Task: estimate the rVV10 result for cubic tetrafluorosilane (space group No. 217).
Answer: G_H 4.61 GPa, VRH-averaged elastic modulus E 12.00 GPa, elastic tensor component C11 11.79 GPa, elastic tensor component C12 9.22 GPa and elastic tensor component C44 10.03 GPa

Task: estimate the SevenNet-0 (machine-learned potential) result for tetragonal Y3Pd2Cd (space group No. 123).
Answer: G_H 17.18 GPa, VRH-averaged elastic modulus E 47.78 GPa, elastic tensor component C11 92.95 GPa, elastic tensor component C12 63.20 GPa, elastic tensor component C13 62.85 GPa and elastic tensor component C33 88.88 GPa

Q: What does BEEF-vdW give for monoclinic ScBrI2 (space group No. 8)?
A: The G_H is 2.45 GPa, the VRH-averaged elastic modulus E is 6.43 GPa and the ν_H is 0.312.

Task: estimate the MACE-MPA-0 (machine-learned potential) result for trigonal Mn2AlPd9 (space group No. 164).
Answer: G_H 53.91 GPa, VRH-averaged elastic modulus E 143.6 GPa, highest Gamma-point phonon wavenumber of the calculated cell 209.4 1/cm, energy of mixing ΔE_mix (reference states: MnPd3 and AlPd3, both in space group Pm-3m) -2.817 meV atom⁻¹, ν_H 0.332 and longitudinal sound speed in the polycrystalline material 4.647 km/s

Task: estimate the PET-OMat-S (machine-learned potential) result for Ga4B2As5Sb (space group P3m1).
Answer: G_H 35.99 GPa, VRH-averaged elastic modulus E 91.41 GPa, elastic tensor component C11 107.0 GPa, elastic tensor component C12 33.23 GPa, elastic tensor component C13 44.86 GPa and elastic tensor component C33 146.4 GPa

Q: What does GGA-PBEsol give for LuAlNb2O8 (space group Cm)?
A: The G_H is 48.47 GPa, the VRH-averaged elastic modulus E is 132.0 GPa, the ν_H is 0.362, the longitudinal sound speed in the polycrystalline material is 6.451 km/s and the v_t (polycrystal) is 3.000 km/s.

Task: estimate the PET-MAD-S 1.6 (machine-learned potential) result for Ga4SnSb2Te (space group Cm).
Answer: G_H 22.66 GPa, VRH-averaged elastic modulus E 57.40 GPa, highest Gamma-point phonon wavenumber of the calculated cell 236.7 1/cm, energy relative to the I-42m ordering 36.35 meV atom⁻¹, ν_H 0.267 and longitudinal sound speed in the polycrystalline material 3.647 km/s

Q: What does GGA-PBEsol give for monoclinic Y4Te3S4 (space group No. 12)?
A: The G_H is 26.40 GPa, the VRH-averaged elastic modulus E is 68.34 GPa, the ν_H is 0.294, the longitudinal sound speed in the polycrystalline material is 4.298 km/s and the v_t (polycrystal) is 2.320 km/s.

Q: What does GGA-PBEsol give for orthorhombic Ba2SrMgS4 (space group No. 65)?
A: The G_H is 25.76 GPa, the VRH-averaged elastic modulus E is 65.26 GPa, the ν_H is 0.267, the longitudinal sound speed in the polycrystalline material is 4.566 km/s and the v_t (polycrystal) is 2.574 km/s.

Q: What does r²SCAN give for alpha-cristobalite SiO2 (space group P41212)?
A: The G_H is 42.21 GPa, the VRH-averaged elastic modulus E is 63.80 GPa, the elastic tensor component C11 is 56.26 GPa, the elastic tensor component C12 is 5.46 GPa, the elastic tensor component C13 is -9.30 GPa and the elastic tensor component C33 is 45.71 GPa.
Experimentally, it has a shear modulus of 39.1 GPa (α-cristobalite, 298 K, Voigt-Reuss-Hill average), a Young's modulus of 65.17 GPa (α-cristobalite, 298 K, isotropic aggregate average from single-crystal elastic constants), a C11 of 59.4 GPa (single crystal, Brillouin scattering), a C12 of 3.8 GPa (single crystal, Brillouin scattering), a C13 of -4.4 GPa (Brillouin scattering) and a C33 of 42.4 GPa (Brillouin scattering).

Q: What does PET-OMat-S (machine-learned potential) give for orthorhombic ordered Hf1.5Ti0.5CN (space group No. 65)?
A: The G_H is 174.7 GPa, the VRH-averaged elastic modulus E is 422.8 GPa, the ν_H is 0.210, the longitudinal sound speed in the polycrystalline material is 6.481 km/s, the v_t (polycrystal) is 3.926 km/s and the θ_D^el is 570.0 K.

Task: estimate the r²SCAN result for tetragonal ordered Hf0.25Zr0.75O2 (space group No. 121).
Answer: G_H 69.60 GPa, VRH-averaged elastic modulus E 186.5 GPa, highest Gamma-point phonon wavenumber of the calculated cell 712.7 1/cm, energy of mixing ΔE_mix (reference states: HfO2 and ZrO2, both in space group P42/nmc) 0.805 meV atom⁻¹, ν_H 0.339 and longitudinal sound speed in the polycrystalline material 6.326 km/s

Task: estimate the PET-OMAD-S (machine-learned potential) result for orthorhombic ordered Hg0.25Cd0.75Se0.5Te0.5 (space group No. 35).
Answer: G_H 13.12 GPa, VRH-averaged elastic modulus E 35.85 GPa, ν_H 0.366, longitudinal sound speed in the polycrystalline material 3.138 km/s, v_t (polycrystal) 1.441 km/s and θ_D^el 153.5 K

Q: What does PET-OMat-S+D3(BJ) (machine-learned potential) give for rhombohedral Sc4In3N7 (space group No. 160)?
A: The G_H is 118.7 GPa, the VRH-averaged elastic modulus E is 294.5 GPa, the elastic tensor component C11 is 371.5 GPa, the elastic tensor component C12 is 107.7 GPa, the elastic tensor component C13 is 96.95 GPa and the elastic tensor component C33 is 356.0 GPa.

Task: estimate the PET-MAD-S 1.6 (machine-learned potential) result for triclinic MgGaBSe2STe (space group No. 1).
Answer: G_H 21.05 GPa, VRH-averaged elastic modulus E 54.57 GPa, ν_H 0.296, longitudinal sound speed in the polycrystalline material 4.177 km/s, v_t (polycrystal) 2.248 km/s and θ_D^el 258.8 K

Task: estimate the MACE-MPA-0+D3(BJ) (machine-learned potential) result for hexagonal BaZnOTe (space group No. 186).
Answer: G_H 22.85 GPa, VRH-averaged elastic modulus E 59.36 GPa, elastic tensor component C11 84.59 GPa, elastic tensor component C12 43.02 GPa, elastic tensor component C13 30.70 GPa and elastic tensor component C33 69.47 GPa